DFT results

When NpSr3Na2O6 in C2/m, #12 is calculated with r2SCAN+U, the E_hull is 21 meV per atom and the density is 5.70 g/cm³.

When a film of TiP on 4H-SiC(000-1) is calculated with r2SCAN, the interface energy E_int is 2.25 J/m^2.

When Sn4Mg2Ca3 in C2/m, #12 is calculated with r2SCAN, the Sn 5s electron count per atom (filled states) is 1.6, the DOS-weighted average of E − EF over occupied Sn 5s states is -7.47 eV, the Sn 5p electron count per atom (filled states) is 3.8 and the DOS-weighted average of E − EF over occupied Sn 5p states is -2.22 eV.

When In3Se in I4/mmm, #139 is calculated with r2SCAN+SOC, the density of states N(E) averaged over approximately EF ± 0.2 eV is 0.314 states/eV per atom.

We ran Boltzmann equation in PET-MAD, on a structure that the potential relaxed and DFT didn't on RuAsTe in P21/c (temperature: 300) and found that its average phonon thermal conductivity at 300 K from Boltzmann transport with an ML potential is 19.66 W/(m·K), its κL along the highest-κL direction (BTE, MLIP, 300 K) is 20.31 W/(m·K), its κL along the lowest-κ direction at 300 K (MLIP, BTE) is 18.36 W/(m·K), its κph anisotropy ratio (max/min, 300 K, MLFF + BTE) is 1.11, its average isotopically pure lattice thermal conductivity at 300 K (BTE, machine-learning potential) is 21.27 W/(m·K) and its mean relative phonon linewidth at 300 K (BTE, machine-learning potential) is 0.25 %.

When In5Ag6La3 in Immm, #71 is calculated with r2SCAN, the ωp is 3.33 eV, the rms Fermi velocity ⟨v_F²⟩^(1/2) is 3.96 ×10⁵ m/s, the electrical resistivity times electron MFP is 20.2 ×10⁻¹⁶ Ω m², the lowest plasma frequency ωp is 3.04 eV, the maximum plasma energy ħω_p is 3.68 eV and the ρλ along the most favorable axis is 16.8 ×10⁻¹⁶ Ω m².

We ran PBEsol on A15 AuNb3 and found that its mean atomic volume is 17.3 A^3/atom. As measured, it has a volume of 17.56 Å³/atom (diffraction).

We ran r2SCAN+rVV10 on the Sb2AsSe2 (1 0 -1) surface in C2/m, #12 (terminated by Sb over Se and As) and found that its theoretical band gap at the surface is 0.11 eV.

When Si15.8Al14.6Ca8.1O61.5 glass is calculated with r2SCAN+rVV10 (remark: a learned potential made the glass), the density is 2.75 g/cm³.

We ran r2SCAN on sulvanite copper niobium selenide in P-43m, #215 and found that its powder d_eff is 9.36 pm/V, its max. d_SHG (all polarizations parallel) is 12.8 pm/V, its index of refraction is 2.635 and its Miller's ratio is 0.045 pm/V.

We ran r2SCAN+rVV10 shifted to the HSE06 gap on BiKrF7 in P21/c and found that its lowest photon energy with direct absorption coefficient α_dir ≥ 1 μm⁻¹ is 4.90 eV, its theoretical absorption edge offset above Eg is 0.16 eV, its lowest photon energy with direct absorption coefficient α_dir ≥ 10 μm⁻¹ is 5.16 eV, its direct-transition absorption coefficient α(589 nm) is 0.00 per μm and its ideal PCE at 0.5 μm absorber thickness (direct transitions only) is 0.0 %.

We ran G0W0+BSE on TiHfCa2O6 in I4/m, #87 and found that its binding energy E_bind of the lowest momentum-direct exciton is 0.564 eV, its optical gap (lowest bright exciton) is 4.547 eV and its refractive index at λ = 589 nm from the Bethe–Salpeter equation is 2.239.

We ran r2SCAN on Sc4AsP3 in Cmmm, #65 and found that its σ_abs/V for a small spherical nanoparticle in water at λ = 400–700 nm is 13 μm²/μm³ and its σ_abs/V for a small spherical nanoparticle in water at λ = 700–1350 nm is 3.9 μm²/μm³.

We ran r2SCAN+rVV10 on GaAg2TlTe4 in I-4, #82 and found that its E_f is -0.21 eV per atom.

When holes in Rb3OBr in Pm-3m is calculated with HSE06 + SOC, the Seebeck coefficient (1e+18 cm⁻³ doping, 300 K) is 715 μV K⁻¹, the Seebeck coefficient (1e+19 cm⁻³ doping, 300 K) is 517 μV K⁻¹, the Seebeck coefficient (1e+20 cm⁻³ doping, 300 K) is 322 μV K⁻¹ and the Seebeck coefficient (1e+21 cm⁻³ doping, 300 K) is 153 μV K⁻¹.

We ran r2SCAN on Zn2Sr in P6/mmm, #191 and found that its Sr 4d contribution to N(EF) in states per eV per Sr atom is 0.98 and its Zn 3d contribution to N(EF) in states per eV per Zn atom is 0.006.